Rb2CaThO4 [P2/m], ε_biax = +1.2% in the (010) plane; MS1; computed band gap 3.64 eV
Cd3ZnS2Te2 [P3m1], at 3 gigapascals; TASK; computed band gap 1.45 eV
Ba2SrSnS4 [Imma]; HSE06 hybrid DFT; computed band gap 2.34 eV
BaTe [P6_3/mmc]; HSE06 hybrid DFT; computed band gap 2.01 eV
RbMnPO4 [P2_1]; HSE06 hybrid DFT; computed band gap 4.54 eV
Zr4SnGeC2 [P-6m2]; HSE06 hybrid DFT; computed band gap 0.00 eV
KCl5 [Cm]; HSE06 hybrid DFT; computed band gap 3.66 eV
SbF3 [Ama2], at 1 gigapascals; evGW0@r2SCAN (remark: doubtful: the step to a band edge, which was taken from another method's bands, may not hold here); computed band gap 7.28 eV; vs observed: SbF3 (Ama2) at ambient pressure: optical gap = 4.3 eV (UV-vis-NIR absorption edge)
LaMgAuAl2 [Imm2]; r2SCAN meta-GGA; computed band gap 0.00 eV
AgCu2F6 [C2/m]; HSE06 hybrid DFT; computed band gap 0.58 eV
LiZr2N3 [Immm]; HSE06 hybrid DFT; computed band gap 1.60 eV
K3Np(PO4)2 [P2_1/m]; r2SCAN meta-GGA; computed band gap 1.96 eV
NpGe3 [P4/mmm]; HSE06 hybrid DFT; computed band gap 0.00 eV
Zr3NS4O17F5 [P1], start: HSE06; GW (G0W0 from HSE06); computed band gap 5.66 eV
TiCuAl6 [Cmmm]; HSE06 hybrid DFT; computed band gap 0.00 eV
Fe3(AsO4)2(O2)4 [P1]; HSE06 hybrid DFT; computed band gap 3.27 eV